Simulation summary

Task: estimate the r2SCAN meta-GGA result for MgPdAs (space group P4/nmm, No. 129).
Answer: energy above hull 56 meV/atom, cohesive energy 3.47 eV/atom, states at Fermi level 0.46 per eV per atom, unenhanced Sommerfeld coefficient 3.27 mJ/(mol K²) and density 6.44 g/cm³

Q: What does a learned potential, harmonic, on a structure that the potential relaxed and DFT didn't give for InSb2S4Cl (space group C2/m) (element: Cl)?
A: The ratio of the lowest phonon gap's upper edge to its lower (1 if there is no gap) by a learned potential is 1, the zero-point energy by a learned potential is 32.8 meV per atom, the vibrational entropy at 298 K by a learned potential is 275.2 J/(mol K), the mean frequency of Cl's vibrations by a learned potential is 117 cm⁻¹ and the root-mean-square displacement of Cl along one axis at 298 K by a learned potential is 0.142 Å.

Q: What does r2SCAN meta-GGA give for TiIn (space group Pnma, No. 62)?
A: The energy above hull is 58 meV/atom, the cohesive energy is 3.75 eV/atom, the states at Fermi level is 0.50 per eV per atom, the unenhanced Sommerfeld coefficient is 2.36 mJ/(mol K²) and the density is 6.91 g/cm³.

Q: What does PBEsol+DMFT give for SrRh2S6 (space group P-31m)?
A: The electronic heat capacity coefficient γ is 11.025 mJ/(mol K²).

Q: What does r2SCAN meta-GGA give for MnPtZn (space group Imm2, No. 44)?
A: The energy above hull is 36 meV/atom, the cohesive energy is 4.01 eV/atom, the states at Fermi level is 0.35 per eV per atom, the unenhanced Sommerfeld coefficient is 2.46 mJ/(mol K²), the density is 12.08 g/cm³ and the formation energy with spin-orbit coupling is -0.529 eV/atom.

Task: estimate the r2SCAN meta-GGA result for NiAs-type cobalt arsenide (CoAs).
Answer: energy above hull 43 meV/atom, cohesive energy 3.96 eV/atom, states at Fermi level 0.49 per eV per atom, unenhanced Sommerfeld coefficient 2.32 mJ/(mol K²) and density 8.21 g/cm³
When CoAs (Pnma) is measured, the Sommerfeld coefficient is 6.84 mJ/(mol K²) (from 4.5 to 7 K, from the heat capacity, on a single crystal) and the density is 8.22 g/cm³ (300 K).

Q: What does r2SCAN meta-GGA give for MgZn2S3 (space group Imm2)?
A: The isochoric heat capacity (50 K) is 31.8 J/(mol K), the isochoric heat capacity (100 K) is 72.6 J/(mol K), the isochoric heat capacity (200 K) is 117.6 J/(mol K), the isochoric heat capacity (298 K) is 133.8 J/(mol K), the isochoric heat capacity (600 K) is 145.2 J/(mol K) and the isochoric heat capacity (1000 K) is 148.2 J/(mol K).

Q: What does r2SCAN meta-GGA give for Sc6SnSe3S2 (space group C2/m, No. 12)?
A: The energy above hull is 82 meV/atom, the cohesive energy is 5.11 eV/atom, the states at Fermi level is 0.40 per eV per atom, the unenhanced Sommerfeld coefficient is 11.4 mJ/(mol K²), the density is 4.68 g/cm³ and the formation energy with spin-orbit coupling is -1.700 eV/atom.

Q: What does PBEsol+DMFT give for Ba4Ru2SO7 (space group C2/m, No. 12)?
A: The electronic heat capacity coefficient γ is 40.11 mJ/(mol K²).

Q: What does r2SCAN meta-GGA give for NiPtGe (space group P4/nmm, No. 129)?
A: The energy above hull is 0.0 meV/atom, the cohesive energy is 5.11 eV/atom, the states at Fermi level is 0.13 per eV per atom, the unenhanced Sommerfeld coefficient is 0.93 mJ/(mol K²), the density is 13.31 g/cm³ and the formation energy with spin-orbit coupling is -0.345 eV/atom.

Task: estimate the r2SCAN meta-GGA result for HfNiPtAl (space group F-43m).
Answer: energy above hull 85 meV/atom, cohesive energy 5.94 eV/atom, states at Fermi level 0.58 per eV per atom, unenhanced Sommerfeld coefficient 5.44 mJ/(mol K²), density 12.5 g/cm³ and formation energy with spin-orbit coupling -0.862 eV/atom

Task: estimate the r2SCAN meta-GGA result for Sc2CuN (space group Cmcm, No. 63).
Answer: energy above hull 94 meV/atom, cohesive energy 5.31 eV/atom, states at Fermi level 0.57 per eV per atom, unenhanced Sommerfeld coefficient 5.36 mJ/(mol K²) and density 4.84 g/cm³

Task: estimate the r2SCAN meta-GGA result for V2Pd8Cu (space group C2/m, No. 12).
Answer: energy above hull 31 meV/atom, cohesive energy 4.39 eV/atom, states at Fermi level 0.75 per eV per atom, unenhanced Sommerfeld coefficient 19.4 mJ/(mol K²) and density 10.64 g/cm³

Task: estimate the r2SCAN meta-GGA result for Mg4Zr3 (space group I4/mmm, No. 139).
Answer: energy above hull 11 meV/atom, cohesive energy 3.43 eV/atom, states at Fermi level 0.61 per eV per atom, unenhanced Sommerfeld coefficient 10.01 mJ/(mol K²) and density 3.90 g/cm³

Task: estimate the r2SCAN meta-GGA result for Zr3Zn2 (space group P42/mnm).
Answer: energy above hull 31 meV/atom, cohesive energy 4.23 eV/atom, states at Fermi level 0.99 per eV per atom, unenhanced Sommerfeld coefficient 11.65 mJ/(mol K²) and density 6.85 g/cm³
Experiment gives it a density of 6.6 g/cm³ (single crystal).

Task: estimate the PBEsol+DMFT result for Ta3V (space group Fm-3m, No. 225).
Answer: electronic heat capacity coefficient γ 17.848 mJ/(mol K²)

Task: estimate the r2SCAN meta-GGA result for HfAlGe (space group Cmcm, No. 63).
Answer: energy above hull 64 meV/atom, cohesive energy 5.07 eV/atom, states at Fermi level 0.41 per eV per atom, unenhanced Sommerfeld coefficient 2.91 mJ/(mol K²), density 8.68 g/cm³ and formation energy with spin-orbit coupling -0.458 eV/atom

Task: estimate the r2SCAN meta-GGA result for La2Pd4InAs3 (space group P-4m2).
Answer: energy above hull 77 meV/atom, cohesive energy 4.50 eV/atom, states at Fermi level 0.37 per eV per atom, unenhanced Sommerfeld coefficient 8.8 mJ/(mol K²) and density 8.55 g/cm³

Q: What does r2SCAN+rVV10 give for Ga2Nb3S6 (space group R32, No. 155)?
A: The energy above hull is 88 meV/atom, the cohesive energy is 5.13 eV/atom, the states at Fermi level is 0.26 per eV per atom, the unenhanced Sommerfeld coefficient is 6.6 mJ/(mol K²) and the density is 4.49 g/cm³.

Q: What does r2SCAN+U give for LiSrNiF6 (space group P-31c, No. 163)?
A: The vibrational entropy (50 K) is 21.6 J/(mol K), the vibrational entropy (100 K) is 65.7 J/(mol K), the vibrational entropy (200 K) is 154.8 J/(mol K), the vibrational entropy (298 K) is 225.0 J/(mol K), the vibrational entropy (600 K) is 368.1 J/(mol K) and the vibrational entropy (1000 K) is 479.7 J/(mol K).

Task: estimate the r2SCAN meta-GGA result for CaLaPt (space group F-43m, No. 216).
Answer: energy above hull 75 meV/atom, cohesive energy 4.71 eV/atom, states at Fermi level 1.33 per eV per atom, unenhanced Sommerfeld coefficient 9.42 mJ/(mol K²), density 7.00 g/cm³ and formation energy with spin-orbit coupling -0.797 eV/atom

Task: estimate the r2SCAN meta-GGA result for Ti6FeTe2 (space group P-62m, No. 189).
Answer: energy above hull 51 meV/atom, cohesive energy 4.54 eV/atom, states at Fermi level 0.74 per eV per atom, unenhanced Sommerfeld coefficient 15.75 mJ/(mol K²), density 6.35 g/cm³ and formation energy with spin-orbit coupling -0.389 eV/atom

Q: What does r2SCAN, harmonic, at constant volume give for La2Au3In5 (space group Cmc21, No. 36)?
A: The harmonic heat capacity at 298 K by r2SCAN is 245 J/(mol K).

Task: estimate the r2SCAN meta-GGA result for NbMnRh2 (space group Pmmn, No. 59).
Answer: energy above hull 0.0 meV/atom, cohesive energy 5.61 eV/atom, states at Fermi level 0.64 per eV per atom, unenhanced Sommerfeld coefficient 6.00 mJ/(mol K²) and density 9.90 g/cm³

Task: estimate the r2SCAN, harmonic, at constant volume result for Ti2Si (space group I4/mcm).
Answer: harmonic heat capacity at 298 K by r2SCAN 64.5 J/(mol K)

Q: What does PBEsol+DMFT give for WRu2Zn (space group Fm-3m)?
A: The electronic heat capacity coefficient γ is 1.416 mJ/(mol K²).

Task: estimate the r2SCAN+rVV10, harmonic, at constant volume result for Rb3(CO3)F (space group R-3c, No. 167).
Answer: harmonic heat capacity at 298 K by r2SCAN 156.0 J/(mol K)

Task: estimate the PET-OMat, harmonic, at constant volume, on a structure that the potential relaxed and DFT didn't result for TmWO3(PO4) (space group P21, No. 4).
Answer: harmonic heat capacity at 298 K by a learned potential 174 J/(mol K)

Q: What does r2SCAN+rVV10 give for RbTh2Se6 (space group Immm, No. 71)?
A: The energy above hull is 0.0 meV/atom, the cohesive energy is 5.00 eV/atom, the states at Fermi level is 0.08 per eV per atom, the unenhanced Sommerfeld coefficient is 1.71 mJ/(mol K²), the density is 6.42 g/cm³ and the formation energy with spin-orbit coupling is -1.695 eV/atom.

Q: What does r2SCAN meta-GGA give for Sr2MgIn3Ga4 (space group P-4m2, No. 115)?
A: The energy above hull is 34 meV/atom, the cohesive energy is 2.81 eV/atom, the states at Fermi level is 0.26 per eV per atom, the unenhanced Sommerfeld coefficient is 6.1 mJ/(mol K²) and the density is 5.56 g/cm³.

Q: What does r2SCAN meta-GGA give for Na3Zn4F12 (space group Im-3, No. 204)?
A: The energy above hull is 1 meV/atom, the cohesive energy is 3.64 eV/atom, the states at Fermi level is 0.26 per eV per atom, the unenhanced Sommerfeld coefficient is 11.4 mJ/(mol K²) and the density is 4.00 g/cm³.

Task: estimate the r2SCAN meta-GGA result for BaIrSnGe (space group P4/nmm, No. 129).
Answer: energy above hull 96 meV/atom, cohesive energy 4.68 eV/atom, states at Fermi level 0.37 per eV per atom, unenhanced Sommerfeld coefficient 3.52 mJ/(mol K²), density 7.99 g/cm³ and formation energy with spin-orbit coupling -0.588 eV/atom